compound	conventional cell volume (measured) [Å³]
BiCoO3 (tetragonal, P4mm, Z = 1)	65.68
NaPO3 (Pnma, Z = 12, diffraction)	807.5
KHF2 (tetragonal, I4/mcm, 16 atoms per cell)	220.2
CeVO3 (Pnma, 20 atoms per cell, diffraction)	237.3
Sr2CoMoO6 (tetragonal double perovskite, I4/m, 20 atoms per cell, 298 K, neutron powder diffraction)	246.1
Cr2N (P-31m, Z = 3)	86.61
Ba2Ca(B3O6)2 (R-3, hexagonal axes, 63 atoms per cell)	787.1
BaSnHgS4 (Pnn2, Z = 4, diffraction)	774.5